First-principles data

HSE predicts that Ba3CrO5 (space group I4/mcm, No. 140) has a calculated least direct gap of 3.24 eV.
HSE gives KPb2SbCl8 (space group P2/m, No. 10) a calculated least direct gap of 3.51 eV, a calculated band gap with spin-orbit coupling of 2.61 eV and a calculated least direct gap with spin-orbit coupling of 3.02 eV.
GW (G₀W₀@r2SCAN) gives rankinite (tricalcium disilicate) a calculated least direct gap of 7.42 eV, a quasiparticle weight at valence top of 0.80 and a quasiparticle weight at conduction bottom of 0.87.
HSE predicts that PdPt3S8 (space group R-3m, No. 166) has a calculated least direct gap of 1.27 eV, a calculated band gap with spin-orbit coupling of 0.99 eV and a calculated least direct gap with spin-orbit coupling of 1.25 eV.
r²SCAN gives Cs2Li2GeO4 (space group P-1) a calculated least direct gap of 4.49 eV.
r²SCAN predicts that Sr3Mg2Cu2P4 (space group P-3m1, No. 164) has a calculated least direct gap of 1.33 eV.
HSE predicts that Na2Ni2TiS4 (space group C2/m, No. 12) has a calculated least direct gap of 1.23 eV.
HSE predicts that PbCdOF2 (space group Cmcm, No. 63) has a calculated least direct gap of 3.17 eV, a calculated band gap with spin-orbit coupling of 3.06 eV and a calculated least direct gap with spin-orbit coupling of 3.06 eV.
HSE gives BaPdPtO6 (space group P312, No. 149) a calculated least direct gap of 1.21 eV.
r2SCAN+U predicts that Rb3MgMn2F9 (space group P-3m1) has a calculated least direct gap of 4.88 eV.
r2SCAN+rVV10 predicts that Ba3AsP (space group P21/c) has a calculated least direct gap of 0.75 eV.
HSE gives CsNa2NpF6 (space group R3, No. 146) a calculated least direct gap of 3.33 eV.
r2SCAN+rVV10 gives tin disulfide (SnS2) (space group R-3m, No. 166) a calculated least direct gap of 1.97 eV. In experiments on SnS2 (CdI2 type, P-3m1), the smallest direct gap is 2.88 eV (single crystal, forbidden direct transitions, optical absorption).
HSE predicts that ZnMnAl4Se8 (space group P-4) has a calculated least direct gap of 3.32 eV.
HSE gives Ba5Al3F19 (space group I4/m, No. 87) a calculated least direct gap of 9.30 eV and a calculated band gap with spin-orbit coupling of 9.27 eV.
HSEsol predicts that MnInAlSe4 (space group I-4, No. 82) has a calculated least direct gap of 2.55 eV, a density of 4.63 g/cm³ and an energy above competing phases of -3 meV/atom.
r²SCAN gives K2TaH7 (space group C2/c, No. 15) a calculated least direct gap of 3.00 eV and a calculated band gap with spin-orbit coupling of 2.96 eV.
HSE gives Cd2Os(CN)6 (space group P-31m) a calculated least direct gap of 3.73 eV, a calculated band gap with spin-orbit coupling of 3.48 eV and a calculated least direct gap with spin-orbit coupling of 3.48 eV.
HSE gives C6H14Ge3N2O6 (space group P21212) a calculated least direct gap of 5.54 eV and a calculated band gap with spin-orbit coupling of 5.53 eV.
HSE gives SmScSe3 (space group Cmcm, No. 63) (remark: 4f levels left out) a calculated least direct gap of 1.39 eV.
mBJ gives forsterite (magnesium orthosilicate) (on the r2SCAN structure) a calculated least direct gap of 7.41 eV. When Mg2SiO4 (Pnma) is measured, the optical gap is 8.4 eV (optical absorption and reflectivity).
HSE predicts that germanium telluride (GeTe) (space group Cmcm, No. 63) has a calculated least direct gap of 0.82 eV, a calculated band gap with spin-orbit coupling of 0.42 eV and a calculated least direct gap with spin-orbit coupling of 0.76 eV. In experiments on GeTe (amorphous), the optical gap is 0.5 eV (300 K, photon energy where absorption coefficient is 100 cm-1, optical absorption).
HSE gives C14H16N2O4 (space group Pc, No. 7) a calculated least direct gap of 4.61 eV and a calculated band gap with spin-orbit coupling of 4.29 eV.
HSE predicts that C9H12N2O5 (space group P21, No. 4) has a calculated least direct gap of 4.08 eV and a calculated band gap with spin-orbit coupling of 3.94 eV.